Computed values

Crystal; Symmetry; Case; Method; Remark; Result; expt.
VTi; #141; using the TiNb cell parameters; DFT (LDA); -; magnetization M 0.0 Bohr magnetons per atom; -
monoclinic YLiO2; -; -; DFT-HSE06; without LO-TO splitting; highest phonon wavenumber at q = 0 (without LO–TO splitting) 641 cm^-1; -
Rh3Mg4P; #229; -; DFT-r2SCAN; -; magnetization M 0.0 Bohr magnetons per atom; -
GaZrScN; #186; -; PBEsol, fully quasi-harmonic; -; direction-averaged CLTE (PBEsol, full QHA, T = 300 K) 7.9 ppm/K; -
TiGe2O6; #58; -; DD-r2SCANH with spin-orbit coupling; -; lowest direct band-to-band transition energy minus band gap in DD-r2SCANH 0.00 eV; -
HgPd3H; #221; -; PET-OMAD, quasi-harmonic to first order, on a structure that the potential relaxed and DFT didn't; -; thermal expansion coefficient along the c axis at room temperature from a machine-learned potential 15.5 ppm/K; -
rock-salt sodium bromide; #225; -; PET-OMAD-S (machine-learned potential); -; cell volume per atom 26 Å3/atom; volume 26.64 Å³/atom (diffraction)
antifluorite dipotassium sulfide; -; external pressure of 1.5 GPa; PET-MAD-S 1.6 (machine-learned potential); -; cell volume per atom 32 Å3/atom; K2S (Fm-3m) at ambient pressure: volume 33.65 Å³/atom (diffraction)
A15 SnTa3; -; -; MS2; -; near-Fermi-level density of states (DOS, window half-width ≈ 0.4 eV) 1.001 states/eV per atom; -
WReSiB; Cmcm; -; DFT-r2SCAN; -; ΔHf -0.3 eV/atom; -
rock-salt lead(II) selenide; #225; -; PET-OMat-S (machine-learned potential); without LO-TO splitting; highest phonon wavenumber at q = 0 (without LO–TO splitting) 26 cm^-1; zone-centre TO phonon 5.4 meV, or 43.6 cm⁻¹ (far-infrared reflection)
AgCd(NO2)3; C2; -; DFT-r2SCAN; -; "D_calc 3.57 g/cm3; cohesive energy 3.53 eV/atom"; -
InB2P2As; P3m1; -; DFT-PBEsol; -; cell volume per atom 16 Å3/atom; -
Pt3Au/Re/Ru(0001) heterostructure subjected to +1.5% strain at T = 120 °C; -; -; PBE; -; "lowest swap energy with the first subsurface layer 1.48 eV; M–CO stretching frequency of atop CO 439 cm^-1; C–O stretching frequency of atop CO 2058 cm^-1"; -
MgHfN2; R-3m; -; DFT-r2SCAN; -; CBM effective mass 0.37 mₑ; -
LaTeF; P4/nmm; -; DFT-HSE06; -; computed minimum direct band gap 1.29 eV; -
hcp rhenium; -; external pressure of 6 GPa; PET-OMAD-S (machine-learned potential); -; lowest zone-center optical phonon frequency (negative if imaginary) 118.2 cm^-1; -
NiGeS; #9; -; DFT-r2SCAN; -; "ion-clamped dielectric constant 18.68; lowest optic-mode frequency ω_opt,min 95 cm^-1; highest optical phonon frequency for q → 0 including the nonanalytic term 395 cm^-1; maximum refractive index n over all polarization directions 4.53; mean Born effective charge Z* of nickel -1.77 e"; -
ZnBiF6; #83; -; r2SCAN+rVV10; -; "lowest plasma energy ħω_p over all polarisations 1.32 eV; solar absorptance of a flat surface 72 %; −ε′/ε″ (633 nm) 0.00; reflectivity at 633 nm 15 %"; -
cubic boron monoarsenide; -; -1.5% (001) biaxial strain; PET-OMat-S+D3(BJ) (machine-learned potential); -; cell volume per atom 13 Å3/atom; unstrained BAs (F-43m): volume 13.63 Å³/atom (diffraction)
GaYN2; #122; -; DFT-PBEsol; -; "lowest zone-center optical phonon frequency (negative if imaginary) 165.2 cm^-1; direction-averaged optical dielectric constant 7.372; polarization-averaged long-wavelength refractive index 2.715; birefringence Δn (ne − no) -0.220"; -
GaIn2P3; #119; using the In2AlP3 cell parameters; DFT-PBE; -; CBM effective mass 0.06 mₑ; -
La2SrO4; #227; -; DFT-r2SCAN; -; ΔHf -3.4 eV/atom; -
Eu2AgAuSb2; P-6m2; -; DFT-r2SCAN; -; "modulus of rigidity (G) 30 GPa; E 76 GPa"; -